Computed values

[PBEsol] Ni2In3 (space group P-3m1): V/N = 17.3 Å³ per atom; vs observed: volume = 17.65 Å³/atom (diffraction)
[r2SCAN+D3(BJ)] GeAsSe (space group Pnna): V/N = 25.7 Å³ per atom; vs observed: volume = 24.94 Å³/atom (diffraction)
[AM05] CoPtPdCu (space group P4mm), spins parallel: V/N = 12.9 Å³ per atom
[r2SCAN] KTlReF6 (space group P-31c): V/N = 18.8 Å³ per atom
[r2SCAN+rVV10] RbLa2CuSe4 (space group Cmcm): V/N = 29.0 Å³ per atom
[rVV10] tetragonal bismuth oxide bromide: V/N = 21.8 Å³ per atom; vs observed: volume = 20.64 Å³/atom (diffraction)
[LDA] Y6AlGaN2 (space group Fm-3m): V/N = 20.3 Å³ per atom
[SCAN] SmRh2 (space group Fd-3m): V/N = 17.7 Å³ per atom; vs observed: volume = 17.86 Å³/atom (diffraction)
[r2SCAN] CaMnRhGe2 (space group I-4m2): V/N = 18.0 Å³ per atom
[r2SCAN] CuBS0.75Se1.25 (space group I-42d, no. 122), random solid solution: V/N = 15.8 Å³ per atom
[r2SCANh] LiNbO3-type zinc metagermanate (space group R3c): V/N = 9.4 Å³ per atom
[optPBE-vdW] Cu2Sc2SO3 (space group Cm): V/N = 14.1 Å³ per atom
[LDA] Sn2GeSi2 (space group R-3m): V/N = 24.9 Å³ per atom
[r2SCAN] Sc2BiP (space group P6_3/mmc): V/N = 22.6 Å³ per atom
[r2SCAN+rVV10] CuAl0.5Ga0.5Te2 (space group I-42d), random alloy: V/N = 27.0 Å³ per atom
[r2SCAN+rVV10] Cs2NaCu2Cl6 (space group C2/m): V/N = 28.0 Å³ per atom